DFT results

crystal  space group  system  theory  remark  volume per atom [A^3/atom]  experiment
Cd3HgS2Te2  R3m  -  MACE-MPA-0 (machine-learned potential)  -  31.4  -
Al3Ir2Co  P4/mmm  -  r²SCAN  -  12.8  -
SnS2  P2_1/c  -2% biaxial strain in the (100) plane  rev-vdW-DF2  -  26.1  -
Pt2RaO6  P-31m  -  r²SCAN  -  15.9  -
FePt4Pd4  I4/mmm  -  r²SCAN  -  14.9  -
Cr0.119Mo0.881Si2  P6_222  random substitutional alloy  r²SCAN  -  13.1  -
CdSiF6  R-3  -  r²SCAN  -  12.3  -
AlAg2  P2/m  -  MS0  doubtful: it relaxed to a cell whose proportions differ from the given one's by over 8%  16.1  -
MgSrBaP2  Cm  -  r²SCAN  -  28.9  -
ZnTiHfN  P2/c  2 + 2 superlattice  PET-OMAD-S (machine-learned potential)  -  13.8  -
AlGaZn2Ba  I4mm  -  r²SCAN  -  22.3  -
Ti2Ag  I4/mmm  -  AM05  -  16.6  -
AsF5  P6_3/mmc  -  r²SCAN+rVV10  -  13.7  volume = 15.42 Å³/atom (diffraction)
Al4NiCo5Ti2  I4/mmm  +0.5% uniaxial strain along [001]  r²SCAN  -  11.9  -
Cs2TeO2F4  I4/mmm  at 2 GPa  r²SCAN  doubtful: two programs disagree under PBEsol  19.7  -
Mn6Se4TeS  Cm  -  r²SCAN  -  26.3  -
Zr10In7N15  P-3m1  -  PBEsol  -  15.1  -
InV3C2  P6_3/mmc  -  r²SCAN+rVV10  -  11.7  -
D022 AlNi3  -  -  r²SCAN  -  11.0  -
Cu2Au9Fe  P4/mmm  -  EAM (force field)  -  15.6  -
PuScPbO6  P-31c  -  r²SCAN  -  15.2  -
PaLa2Cs2S6  C2/m  -  r²SCAN+rVV10  -  34.2  -
Sc2I2Br  C2/m  -  r²SCAN+rVV10  -  32.3  -
Cs2CuHgCl6  I4/mmm  -  r²SCAN+rVV10  -  27.9  -